Calculated properties

At the DFT (r2SCAN) level, tetragonal Cr<sub>3</sub>Mn<sub>2</sub>N (space group P4<sub>1</sub>) shows a closest Cr–N contact distance of 2.01 Å and a nearest-neighbour Mn–Mn distance of 2.41 Å.
At the DFT (r2SCAN) level, AgCu2F5 (space group Cmcm) shows a C11 of 240 GPa, a C12 of 50.4 GPa, a C13 of 92.3 GPa, a C22 of 41.1 GPa, a C23 of 31.6 GPa and a C33 of 111 GPa.
According to r²SCAN+rVV10, monoclinic SrYAuSe<sub>3</sub> (space group C2/m) has an average Bader charge of Sr of 1.52 e, an average Bader charge of Y of 1.96 e, an average Bader charge of Au of -0.14 e and an average Bader charge of Se of -1.11 e.
At the r²SCAN+rVV10 level, UH12C8O6 (space group No. 2) shows a number of electrons in occupied 2p states per C atom of 2.8, a centre of gravity of the occupied C 2p states with respect to the top of the valence band of -3.51 eV, a number of electrons in occupied 2p states per O atom of 4.5 and a centre of gravity of the occupied O 2p states with respect to the top of the valence band of -2.55 eV.
At the hybrid DFT (HSE06) level, α-tellurium monoiodide shows a theoretical direct band gap of 1.43 eV, a theoretical electronic band gap E<sub>g</sub> with SOC included of 1.38 eV and a theoretical direct band gap with SOC of 1.41 eV. Experiment gives TeI (P-1) an optical gap of 1.0 eV (α, powder, diffuse reflectance) and a band gap of 1.1 eV (300 K, thermal activation).
According to DFT (r2SCAN), tetragonal Zr<sub>3</sub>S (space group I-4) has a closest Zr–S contact distance of 2.67 Å.
At the DFT (LDA) level, cubic neon (space group Pm-3n) shows a lowest Γ-point phonon frequency excluding acoustic modes (imaginary reported as negative) of 45.71 cm-1.
At the r²SCAN+U level, Bi6PuO12 (space group P-1) shows a net spin moment of 0.11 Bohr magnetons per atom.
At the DFT (r2SCAN) level, monoclinic molybdenum diarsenide (space group C2/m) (+1% (010) biaxial strain) shows a distance from molybdenum to the furthest atom in its first coordination sphere of 3.305 Å and an out-of-plane strain ε<sub>⊥</sub> for the (010) orientation of -0.643 %.
At the r²SCAN0 level, MgIn2S4 (space group Imma) shows a V/N of 21.9 Å^3/atom. In experiments on MgIn2S4 (Fd-3m), the volume is 21.80 Å³/atom (diffraction).
At the r²SCAN+SOC level, hexagonal BaZrSe3 (space group P63/mmc) (remark: The undoped crystal's own electrons and holes change the coefficient by 10 μV/K or more up to 10¹⁹ per cm³ at 300 K, up to 10²⁰ at 600 K and up to 10²⁰ at 900 K, and the second set's often at heavier doping and lower temperature too. Those values hang on the gap, and on giving electrons and holes the same relaxation time. r2SCAN can close a real gap. HSE06 gives these bands a gap of 0.02 eV) shows an undoped conductivity σ divided by scattering time τ at room temperature of 1.2 ×10¹⁸ per Ω m s, an undoped conductivity σ divided by scattering time τ at 600 K of 4.3 ×10¹⁸ per Ω m s and an undoped conductivity σ divided by scattering time τ at 900 K of 9.0 ×10¹⁸ per Ω m s.
At the DFT (r2SCAN) level, orthorhombic Zn<sub>2</sub>VN<sub>3</sub> (space group Cmc2<sub>1</sub>) shows a vibrational Helmholtz free energy at 50 K of 72 meV/atom, a vibrational Helmholtz free energy at 100 K of 70 meV/atom, a vibrational Helmholtz free energy at 200 K of 61 meV/atom, a vibrational Helmholtz free energy at 298 K of 46 meV/atom, a vibrational Helmholtz free energy at 600 K of -37 meV/atom and a vibrational Helmholtz free energy at 1000 K of -202 meV/atom.
At the DFT (r2SCAN) level, monoclinic YSc<sub>4</sub>AlN<sub>6</sub> (space group P2/m) shows an average Al-site bond length (6 nearest neighbors) of 2.206 Å.
According to DFT (r2SCAN), tetragonal WFe<sub>4</sub>SiB<sub>2</sub>(110) (space group I4/mcm) has a surface energy γ of 2.53 J/m².
At the DFT (r2SCAN) level, monoclinic Sm<sub>2</sub>OS<sub>2</sub> (space group P2<sub>1</sub>/c) shows a Sm-projected ⟨ω<sub>ph</sub>⟩ of 124 cm-1, an O-projected ⟨ω<sub>ph</sub>⟩ of 401 cm-1 and a S-projected ⟨ω<sub>ph</sub>⟩ of 226 cm-1.
At the DFT (r2SCAN) level, the Ge<sub>Si</sub>–Hf<sub>Si</sub> complex in β-silicon nitride (space group P6<sub>3</sub>/m) shows a lowest energy found relative to the nearest-neighbour configuration for defects 3.89 Å apart in charge state 0 of -0.13 eV.